First-principles data

We ran r2SCAN+U on orthorhombic LaFeO3 (space group Pnma) and found that its highest mode slope is 6.6 cm-1/GPa, its highest mode Gruneisen parameter is 1.72, its least Gruneisen parameter of modes from 50 cm-1 is -1.8 and its bulk modulus is 175 GPa. In the lab, LaFeO3 (Pnma) shows a bulk modulus of 172 GPa (high-pressure diffraction).
When Ru2Si (space group Pnma) is calculated with r2SCAN, the highest mode slope is 2.5 cm-1/GPa, the highest mode Gruneisen parameter is 1.81, the least Gruneisen parameter of modes from 50 cm-1 is 0.8 and the bulk modulus is 277 GPa.
We ran r2SCAN on tetragonal Nb5Ge3 and found that its highest mode slope is 2.9 cm-1/GPa, its highest mode Gruneisen parameter is 1.68, its least Gruneisen parameter of modes from 50 cm-1 is 1.2 and its bulk modulus is 188 GPa.
We ran r2SCAN on zircon ScVO4 and found that its highest mode slope is 5.6 cm-1/GPa, its highest mode Gruneisen parameter is 0.98, its least Gruneisen parameter of modes from 50 cm-1 is -7.8 and its bulk modulus is 164 GPa. In experiments on ScVO4 (I41/amd), the bulk modulus is 178 GPa (zircon, 300 K, high-pressure powder XRD).
When ZrOS (space group P213) is calculated with r2SCAN, the highest mode slope is 5.6 cm-1/GPa, the highest mode Gruneisen parameter is 1.38, the least Gruneisen parameter of modes from 50 cm-1 is -0.06 and the bulk modulus is 143 GPa.
When tetragonal SrFe2As2 (space group I4/mmm, No. 139) is calculated with r2SCAN, the highest mode slope is 5.7 cm-1/GPa, the highest mode Gruneisen parameter is 1.33, the least Gruneisen parameter of modes from 50 cm-1 is 0.8 and the bulk modulus is 60 GPa. In experiments on it, the bulk modulus is 63.63 GPa (powder, 295 K, synchrotron X-ray diffraction in helium).
When Heusler Ni2TaAl is calculated with r2SCAN, the highest mode slope is 2.7 cm-1/GPa, the highest mode Gruneisen parameter is 1.84, the least Gruneisen parameter of modes from 50 cm-1 is 1.84 and the bulk modulus is 210 GPa.
We ran r2SCAN on triclinic Ba2ZnB6O12 (space group P-1, No. 2) and found that its highest mode slope is 4.9 cm-1/GPa, its highest mode Gruneisen parameter is 0.10 and its bulk modulus is 32 GPa.
When hexagonal ScIr3B4 (space group P6_3/m, No. 176) is calculated with r2SCAN, the highest mode slope is 5.2 cm-1/GPa, the highest mode Gruneisen parameter is 1.40, the least Gruneisen parameter of modes from 50 cm-1 is 1.1 and the bulk modulus is 274 GPa.
We ran r2SCAN+rVV10 on rhombohedral ordered Ga0.8Al0.2Sb (space group R3m, No. 160) and found that its highest mode slope is 6.7 cm-1/GPa, its highest mode Gruneisen parameter is 1.14, its least Gruneisen parameter of modes from 50 cm-1 is 0.9 and its bulk modulus is 56 GPa.